Within r2SCAN with spin–orbit coupling, Cu(SO4)2 [C2/m] is found to have a magnetocrystalline anisotropy coefficient of 0.099 MJ/m³ and an anisotropy energy E_ani of 0.085 meV per magnetic atom.

orthorhombic ordered W₀.₅Mo₀.₅Te₂ [Cmm2, #35] was studied in HSE06 with spin–orbit coupling, where its σ_aa/τ at zero doping and T = 600 K equals 0.00028 ×10¹⁸ per Ω m s, its σ_aa/τ at zero doping and T = 900 K equals 0.017 ×10¹⁸ per Ω m s, its undoped electrical conductivity over relaxation time along the b axis at 600 K equals 0.00012 ×10¹⁸ per Ω m s, its undoped electrical conductivity over relaxation time along the b axis at 900 K equals 0.0075 ×10¹⁸ per Ω m s, its undoped electrical conductivity over relaxation time along the c axis at 600 K equals 0.00034 ×10¹⁸ per Ω m s and its undoped electrical conductivity over relaxation time along the c axis at 900 K equals 0.021 ×10¹⁸ per Ω m s.

Within DFT (r2SCAN), trigonal PtMgAsO₆ [P-31c, #163] is found to have an electronic density of states at the Fermi level N(E_F) of 0.36 per eV per atom.

orthorhombic Bi₂Hf [Pnnm, #58] was studied in r2SCAN+rVV10, where its modulus of rigidity (G) equals 43.1 GPa, its modulus of elasticity equals 110 GPa, its ν equals 0.27, its mass density equals 12.5 g/cm^3, its bulk modulus (K) equals 79.3 GPa and its universal anisotropic index equals 0.20.

Within DFT (r2SCAN), melt-quenched amorphous Ge₂₇As₂₄Se₂₉Te₂₀ (remark: a learned potential made the glass) is found to have a static dielectric constant of 16.193.

Within r2SCAN+rVV10, tetragonal Bi₂Ga₂Cs [I4/mmm, #139] is found to have a N(E_F) with SOC of 0.17 per eV per atom.

Within DFT (LDA), tetragonal Al₂CoLaZn [P4/mmm, #123] is found to have a formation energy per atom of -0.4 eV atom⁻¹.

wolframite indium niobate was studied in HSE06+D3, where its elastic constant C33 equals 310 GPa, its elastic constant C44 equals 74.0 GPa and its elastic constant C66 equals 66.3 GPa.

C14H32N2O8P2 [P-1] was studied in hybrid DFT (HSE06), where its theoretical E_g equals 5.7 eV.

monoclinic RuRhBiO₆ [P2₁/c, #14] was studied in r2SCAN+rVV10, where its maximum local moment m_max equals 1.05 Bohr magnetons, its magnetisation μ_0M equals 0.00 T, its Fermi-level spin polarization magnitude equals 0.00 % and its energy by which FM order is favored over the best competing order equals -51 meV per magnetic atom.

Within Boltzmann equation in PET-MAD, on a structure that the potential relaxed and DFT didn't, cubic zinc gallate (ZnGa₂O₄) [Fd-3m, #227] (temperature: 300) is found to have a Tr(κ_L)/3 at room temperature (BTE, ML interatomic potential) of 21.18 W m⁻¹ K⁻¹, a κ_L along the highest-κ_L direction (BTE, MLIP, 300 K) of 21.18 W m⁻¹ K⁻¹, a lowest directional lattice thermal conductivity at room temperature from the Boltzmann transport equation with a machine-learning interatomic potential of 21.18 W m⁻¹ K⁻¹, a ratio of maximum to minimum directional lattice thermal conductivity at room temperature from the Boltzmann transport equation with a machine learning interatomic potential of 1.00, a mean lattice contribution to the thermal conductivity at room temperature with all elements monoisotopic (Boltzmann equation, machine-learnt potential) of 21.54 W m⁻¹ K⁻¹ and an average fractional linewidth Γ/ω at room temperature from the phonon BTE with an ML potential of 1.60 %. In experiments on it, the thermal conductivity is 22.1 W/(m K) (spinel, single crystal, 298 K).

hexagonal YbSrSi₄N₇ [P6₃mc, #186] was studied in DFT (r2SCAN), where its mass density equals 5.18 g/cm^3.

Within r2SCAN with spin–orbit coupling, rhombohedral Rh₂NiV [R-3m, #166] is found to have a spin magnetization of 0.11 T.

cubic LaCa₃As₃ [P2₁3, #198] was studied in r2SCAN+rVV10, where its second-order elastic constant C11 equals 111 GPa, its second-order elastic constant C12 equals 24.2 GPa and its second-order elastic constant C44 equals 26.9 GPa.

The point defect Eu_Y in monoclinic Y₃ONS₂ [C2/m, #12] (Wyckoff 4i, x = 0.2, y = 0, z = 0.67, growth conditions giving the defect its lowest formation energy) was studied in r2SCAN with HSE06 band edges, where its defect formation energy at the valence band maximum (q = +2) equals 1.85 eV, its defect formation energy at the valence band maximum (q = +1) equals 1.44 eV, its defect formation energy at the valence band maximum (q = 0) equals 1.23 eV and its defect formation energy at the valence band maximum (q = -1) equals 3.18 eV.

Within DFT (r2SCAN), larnite (dicalcium silicate) is found to have an average volume per atom of 12 Å^3/atom. In the lab, it shows a volume of 12.32 Å³/atom (diffraction).

tetragonal Ni₁₄FeMo [P4/mmm, #123] was studied in DFT (r2SCAN), where its formation energy per atom equals 0.0 eV atom⁻¹.

Zn3NiO4 [Cmmm] was studied in vdW-DF-cx+U+SOC (remark: not the ground state), where its maximum local spin moment equals 1.775 Bohr magnetons and its max. abs. orbital moment on a single atom equals 0.186 Bohr magnetons.

cubic Si₃P₂H₆ [I2₁3, #199] was studied in DFT (r2SCAN), where its total magnetic moment per atom equals 0.0 Bohr magnetons per atom.

Na2SbInTe4 [P2/m] was studied in DFT (PBEsol), where its lowest zone-centre optic mode frequency (negative when imaginary) equals 33.61 1/cm.

Within hybrid DFT (HSE06), the (10-10) surface of Os2B3 [P63/mmc] (5.1 Å film) is found to have a work function Φ of 5.2 eV.

Within DFT (r2SCAN), monoclinic Cd₂BiAg₃O₆ [C2/m, #12] is found to have a second-order elastic constant C46 of 0.8 GPa.

Within DFT (r2SCAN), tetragonal AlCrRu₂ [P4/mmm, #123] is found to have a reflectance at 450 nm of 56 %, a reflectance at 550 nm of 56 %, a reflectance at 633 nm of 62 % and a reflectance at 650 nm of 63 %.

Within DFT (r2SCAN), C49-titanium disilicide is found to have an average volume per atom of 14 Å^3/atom. Experiment gives TiSi2 (Fddd) a volume of 14.14 Å³/atom (diffraction).